Compound, Symmetry, System, Method, Remark, Result, lab value
CdI2-type silicon disulfide (SiS2), -, -, "a learned potential, harmonic, on a structure that the potential relaxed and DFT didn't", -, "ω_upper/ω_lower of the lowest phonon gap (MLIP, 1 if none) 1; zero-point vibrational energy (ZPVE) from a machine-learning interatomic potential 58.2 meV per atom; vibrational entropy at 298 K from a machine-learning potential 58.2 J/(mol K)", SiS2 (Ibam): standard entropy = 80.3 J/(mol K) (298 K)
titanium palladium antimonide TiPdSb, F-43m, -, r2SCAN meta-GGA, -, E_above_hull 82 meV per atom; cohesive energy 4.34 eV/atom; DOS at EF 0.74 per eV per atom; bare Sommerfeld coefficient 5.25 mJ/(mol K²); ρ 7.60 g/cc; energy of formation including the spin-orbit interaction -0.559 eV/atom, -
Sr2MgAu4In3 intermetallic, P-4m2, -, r2SCAN meta-GGA, -, E_above_hull 41 meV per atom; cohesive energy 3.24 eV/atom; DOS at EF 0.54 per eV per atom; bare Sommerfeld coefficient 12.7 mJ/(mol K²); ρ 8.89 g/cc; energy of formation including the spin-orbit interaction -0.636 eV/atom, -
RuCo3Ni2, Amm2, -, PBEsol+DMFT, -, γel 96.90 mJ/(mol K²), -
TbFe2Zn20 intermetallic, Fd-3m, -, r2SCAN meta-GGA, -, E_above_hull 23 meV per atom; DOS at EF 0.27 per eV per atom; bare Sommerfeld coefficient 15.0 mJ/(mol K²); ρ 7.79 g/cc; total magnetic moment without the 4f contribution 2.35 μB per formula unit, -
LaMg2Ag2 intermetallic, I4/mmm, -, r2SCAN meta-GGA, -, E_above_hull 19 meV per atom; cohesive energy 2.85 eV/atom; DOS at EF 0.73 per eV per atom; bare Sommerfeld coefficient 8.60 mJ/(mol K²); ρ 5.60 g/cc, -
RuB4, Pmmn, -, r2SCAN meta-GGA, -, E_above_hull 98 meV per atom; cohesive energy 6.30 eV/atom; DOS at EF 0.05 per eV per atom; bare Sommerfeld coefficient 0.65 mJ/(mol K²); ρ 5.94 g/cc, -
strontium nickel copper germanide Sr2Ni3CuGe4, P-4m2, -, r2SCAN meta-GGA, -, E_above_hull 45 meV per atom; cohesive energy 4.14 eV/atom; DOS at EF 0.50 per eV per atom; bare Sommerfeld coefficient 11.9 mJ/(mol K²); ρ 6.70 g/cc, -
nickel indium antimonide Ni8In2Sb, C2/m, -, r2SCAN meta-GGA, -, E_above_hull 103 meV per atom; cohesive energy 4.08 eV/atom; DOS at EF 0.82 per eV per atom; bare Sommerfeld coefficient 21.2 mJ/(mol K²); ρ 9.62 g/cc; energy of formation including the spin-orbit interaction -0.031 eV/atom, -
YHfAg4 intermetallic, P4/mmm, -, r2SCAN meta-GGA, -, E_above_hull 66 meV per atom; cohesive energy 3.81 eV/atom; DOS at EF 0.30 per eV per atom; bare Sommerfeld coefficient 4.26 mJ/(mol K²); ρ 9.81 g/cc; energy of formation including the spin-orbit interaction -0.147 eV/atom, -
Ca3Ag4In4 intermetallic, Immm, -, r2SCAN meta-GGA, -, E_above_hull 41 meV per atom; cohesive energy 2.86 eV/atom; DOS at EF 0.44 per eV per atom; bare Sommerfeld coefficient 11.4 mJ/(mol K²); ρ 6.25 g/cc, -
rubidium vanadium oxide Rb2V3O8, P4bm, -, r2SCAN+U, -, vibrational entropy S_vib at T = 50 K 48 J/(mol K); vibrational entropy S_vib at T = 100 K 118 J/(mol K); vibrational entropy S_vib at T = 200 K 237 J/(mol K); vibrational entropy S_vib at T = 298 K 326 J/(mol K); vibrational entropy S_vib at T = 600 K 517 J/(mol K); vibrational entropy S_vib at T = 1000 K 673 J/(mol K), -
scandium iron silicide Sc3FeSi3, Pnma, -, r2SCAN meta-GGA, -, E_above_hull 17 meV per atom; cohesive energy 5.14 eV/atom; DOS at EF 0.40 per eV per atom; bare Sommerfeld coefficient 6.51 mJ/(mol K²); ρ 3.87 g/cc, -
FeAl2Si, P63/mmc, -, PBEsol+DMFT, -, γel 3.640 mJ/(mol K²), -
Rb2P2S6, Immm, -, r2SCAN+rVV10, -, "CV,m at 50 K 85 J/(mol K); CV,m at 100 K 139 J/(mol K); CV,m at 200 K 192 J/(mol K); CV,m at 298 K 216 J/(mol K); CV,m at 600 K 239 J/(mol K); CV,m at 1000 K 246 J/(mol K)", -
LaPd4GaAl2 intermetallic, R-3m, -, r2SCAN meta-GGA, -, E_above_hull 98 meV per atom; cohesive energy 4.61 eV/atom; DOS at EF 0.45 per eV per atom; bare Sommerfeld coefficient 8.48 mJ/(mol K²); ρ 8.03 g/cc, -
NASICON-type AgHf2(PO4)3, -, -, r2SCAN meta-GGA, -, "CV,m at 50 K 72 J/(mol K); CV,m at 100 K 146 J/(mol K); CV,m at 200 K 241 J/(mol K); CV,m at 298 K 301 J/(mol K); CV,m at 600 K 389 J/(mol K); CV,m at 1000 K 425 J/(mol K)", -
TiV5 intermetallic, P2/m, -, PBEsol+DMFT, -, γel 33.876 mJ/(mol K²), -
Ta2WMo intermetallic, P4/mmm, "(110) surface, 4.5 Å thin film", PBEsol+DMFT, -, γel 14.480 mJ/(mol K²), -
BaMg4AgIn2 intermetallic, R-3m, -, r2SCAN meta-GGA, -, E_above_hull 106 meV per atom; cohesive energy 2.29 eV/atom; DOS at EF 0.30 per eV per atom; bare Sommerfeld coefficient 5.60 mJ/(mol K²); ρ 4.54 g/cc, -
cesium hexaiodostannate(IV) (Cs2SnI6), Fm-3m, -, r2SCAN+rVV10, -, vibrational entropy S_vib at T = 50 K 148.5 J/(mol K); vibrational entropy S_vib at T = 100 K 276.3 J/(mol K); vibrational entropy S_vib at T = 200 K 423.9 J/(mol K); vibrational entropy S_vib at T = 298 K 511.2 J/(mol K); vibrational entropy S_vib at T = 600 K 667.8 J/(mol K); vibrational entropy S_vib at T = 1000 K 782.1 J/(mol K), -
a-WTa (atomic ratio W:Ta = 79:21), -, -, r2SCAN meta-GGA, a learned potential made the glass; some cells are partly ordered, lattice vibrational entropy at 300 K 4.65 k_B per atom; E_ZPE 24.9 meV per atom, -
Ag4AsSe5, I4, -, r2SCAN meta-GGA, -, E_above_hull 51 meV per atom; cohesive energy 2.78 eV/atom; DOS at EF 0.53 per eV per atom; bare Sommerfeld coefficient 12.5 mJ/(mol K²); ρ 7.15 g/cc, -
AgTaSe3, Cmcm, -, r2SCAN meta-GGA, -, E_above_hull 40 meV per atom; cohesive energy 4.29 eV/atom; DOS at EF 0.03 per eV per atom; bare Sommerfeld coefficient 0.35 mJ/(mol K²); ρ 8.16 g/cc; energy of formation including the spin-orbit interaction -0.604 eV/atom, -
AgZn with 2/10 substitution of Ag atoms by Cu and 3/10 substitution of Zn atoms by Ga, -, -, r2SCAN meta-GGA, -, excess volume relative to the pure elements -4.88 %; ΔfH -0.00511 eV/atom; energy relative to competing phases 0.042 eV/atom, -
Sc2Zr4C3S3, C2/c, -, r2SCAN meta-GGA, -, E_above_hull 17 meV per atom; cohesive energy 6.76 eV/atom; DOS at EF 0.37 per eV per atom; bare Sommerfeld coefficient 10.6 mJ/(mol K²); ρ 5.27 g/cc, -
palladium monotelluride (PdTe), R3m, -, PBEsol+DMFT, -, γel 2.288 mJ/(mol K²), "PdTe (P63/mmc): Sommerfeld coefficient = 6.3 mJ/(mol K²) (below 10 K, from the heat capacity, on a polycrystal)"
lithium nickel palladium hydride Li2NiPdH6, Fm-3m, -, r2SCAN meta-GGA, -, E_above_hull 7 meV per atom; cohesive energy 2.89 eV/atom; DOS at EF 0.12 per eV per atom; bare Sommerfeld coefficient 2.8 mJ/(mol K²); ρ 4.08 g/cc, -
Rh3NiGa2 intermetallic, P-3m1, under +1.5% shear between [0001] and [11-20], PBEsol+DMFT, -, γel 26.838 mJ/(mol K²), -
Na2TiV2S6, C2/m, -, r2SCAN meta-GGA, -, E_above_hull 0.0 meV per atom; cohesive energy 4.48 eV/atom; DOS at EF 0.16 per eV per atom; bare Sommerfeld coefficient 4.2 mJ/(mol K²); ρ 3.04 g/cc, -
rock-salt barium monoxide (BaO), -, -, "r2SCAN, harmonic", -, "edge wavenumber ratio ν_high/ν_low for the first gap in the r2SCAN lattice vibration spectrum (1 in the absence of a gap) 1; r2SCAN zero-point vibrational energy 29.5 meV per atom; vib. entropy (298 K, r2SCAN) 72.6 J/(mol K)", "standard entropy = 72.1 J/(mol K) (cubic, 298 K)"
rubidium oxide Rb9O2, P21/m, -, r2SCAN+rVV10, -, E_above_hull 0.0 meV per atom; cohesive energy 1.83 eV/atom; DOS at EF 0.35 per eV per atom; bare Sommerfeld coefficient 9.0 mJ/(mol K²); ρ 2.03 g/cc, density = 2.009 g/cm³ (single crystal)